Simulation summary

We ran a Pourbaix diagram (r2SCAN, with tabulated energies of ions and oxides) on Mg3Pd13Sb2 [P4/mmm] (pH: 7) and found that its driving force to decompose in water at pH 7 and 0 V is 0.43 eV per atom, its share of its atoms other than O and H that dissolve or leave as gas at pH 7 and 0 V is 17 % and its volume of the solids with oxygen that it turns into at pH 7 and 0 V, over its own is 0.0. When Al8Re4La [I4/mmm] (pH: 7) is calculated with a Pourbaix diagram (r2SCAN, with tabulated energies of ions and oxides), the driving force to decompose in water at pH 7 and 0 V is 2.90 eV per atom and the share of its atoms other than O and H that dissolve or leave as gas at pH 7 and 0 V is 8 %.